Simulation summary

Measurements on ThOSe (P4/nmm) find a volume of 18.88 Å³/atom (100 K, diffraction).
Q: What does PBE give for ThOSe [P4/nmm]?
A: The atomic volume is 19.3 Å3/atom.

Task: estimate the r2SCAN+U and HSE06 result for LiCaUF8 [#82].
Answer: C11 73.5 GPa, C12 31.1 GPa, C13 32.3 GPa, C33 94.4 GPa, C44 17.4 GPa and C66 6.1 GPa

Task: estimate the r2SCAN result for ZnBeO2 [#122].
Answer: effective mass of electrons 0.39 mₑ

Q: What does r2SCAN+rVV10 with HSE06 band edges give for C2/m As2Te3(001) on I4/mcm SrS2(100)?
A: The valence band offset (film relative to the substrate) is 0.405 eV and the conduction band offset (film relative to the substrate) is -1.31 eV.

Q: What does r2SCAN+rVV10 give for InP (100)/NdScO3 (101), fit 2?
A: The work of separation is 1.38 J m⁻², the shortest interatomic distance across the interface is 2.18 Å and the interface dipole potential step ΔV is 1.65 eV.

Q: What does r2SCAN give for Zr5Co4 [#12]?
A: The Fermi-level DOS projected onto Zr 4d orbitals (per eV per Zr atom) is 0.97 and the Fermi-level DOS projected onto Co 3d orbitals (per eV per Co atom) is 0.78.

Task: estimate the r2SCAN result for Ce2CrN3 [Immm].
Answer: d ln M/d ln V 1.10 and modulus of hydrostatic compression 176 GPa

Task: estimate the HISS result for Co5In2Ni [#160] (+2% biaxial strain in (10-10), no Poisson relaxation) (remark: doubtful: the cells may be in different spin or electronic states, so their differences needn't come from the stated change).
Answer: magnetization M 1.32 μB per atom

Task: estimate the BEEF-vdW result for Cu2C3S3 [P-1] (remark: doubtful: it includes the strain energy of another functional's geometry).
Answer: formation energy 0.01 eV atom⁻¹

Q: What does r2SCAN+U shifted to the HSE06 gap give for Ba3ZrV2O9 [C2]?
A: The long-wavelength limit of the optical refractive index n∞ is 2.23, the electronic part of the relative permittivity (εel) is 4.99, the index of refraction n for 589 nm light is 2.35, the Δn(λ → ∞) is 0.039, the Δn at 589 nm is 0.105 and the energy at which direct absorption first reaches 1 per micrometre is 2.95 eV.

Task: estimate the r2SCAN result for Y(CN2)F [#63].
Answer: formation energy relative to the convex hull 17 meV/atom, E_coh per atom 6.30 eV atom⁻¹ and density 4.17 g cm⁻³

Task: estimate the r2SCAN result for Pd2Bi [#139].
Answer: compression modulus 123 GPa

Task: estimate the r2SCAN result for BiGaO3 [Cm].
Answer: density 8.33 g cm⁻³, energy above the lowest-energy combination of other phases 28 meV/atom and E_coh per atom 4.40 eV atom⁻¹

Task: estimate the r2SCAN result for Zr6Sn2C [#225] (remark: metallic, and in good metals electrons carry most of the heat).
Answer: B/G ratio 3.50, longitudinal acoustic velocity 4.86 km s⁻¹, shear-wave speed cs 2.21 km s⁻¹, mean sound velocity vm 2.49 km s⁻¹, characteristic Debye temperature Θ 271 K and theoretical minimum κL 0.69 W/m·K

Q: What does r2SCAN give for FrCr3S5 [#12]?
A: The formation energy is -1.15 eV atom⁻¹.

Task: estimate the r2SCAN+rVV10 result for LaYSe3 [#62] (calculated at 300 K).
Answer: upper cut-off frequency enclosing 50% of the integrated spectral thermal conductivity κ(ω) 53 cm^-1 and upper cut-off frequency enclosing 90% of the integrated spectral thermal conductivity κ(ω) 126 cm^-1

Task: estimate the r2SCAN result for Sr2B5O9(OH)·H2O [#1].
Answer: centre wavenumber of the strongest Raman band 3786 cm^-1, percent of the area under the Raman spectrum due to the strongest band 7, scattering efficiency of the strongest Raman-active phonon 6.3 ×10⁻⁹ per cm per sr, total Raman scattering efficiency S 94 ×10⁻⁹ per cm per sr and average electronic permittivity εel 2.64

Q: What does r2SCAN give for Ta2CrB6 [#191]?
A: The Ta 5d electron count per atom (filled states) is 3.9, the occupied Ta 5d band center relative to the Fermi level is -5.04 eV, the Cr 3d electron count per atom (filled states) is 5.0, the occupied Cr 3d band center relative to the Fermi level is -2.72 eV, the B 2p electron count per atom (filled states) is 2.5 and the occupied B 2p band center relative to the Fermi level is -6.47 eV.

Task: estimate the r2SCAN result for Ba2YCu5S6 [C2/m].
Answer: electron effective mass along b 0.36 mₑ, effective mass of electrons at an angle of 2° to the crystallographic a axis 0.82 mₑ and me* (2° from c*) 18 mₑ

Task: estimate the HSE06 result for anti-K2NiF4-type Sr4P2O.
Answer: electronic part of the relative permittivity (εel) 6.16, real part of the refractive index 2.48, optical anisotropy Δn 0.081, sub-gap reflectivity R 0.181 and high-frequency polarizability α∞ 27.5 Å³ per formula unit

Q: What does r2SCAN+rVV10 and r2SCAN give for BaYCuTe2S [Cmcm]?
A: The Frohlich constant for electrons is 0.965, the binding energy of the electron polaron is 23 meV, the polaronic electron mass is 0.51 mₑ, the hole polaron coupling constant (Froehlich alpha) is 1.05, the hole polaron binding energy is 25 meV and the polaron-renormalized hole effective mass is 0.55 mₑ.

Q: What does r2SCAN give for TiPd8Cu2 [#12]?
A: The atomic volume is 14.3 Å3/atom.

Q: What does r2SCAN give for HgBe2Te3 [#119]?
A: The compression modulus is 52 GPa.

Task: estimate the DD-RSH-CAM result for pyrite-type SiN2 (+1.5% uniaxial deformation along [110], cell otherwise fixed).
Answer: calculated minimum vertical band gap 8.026 eV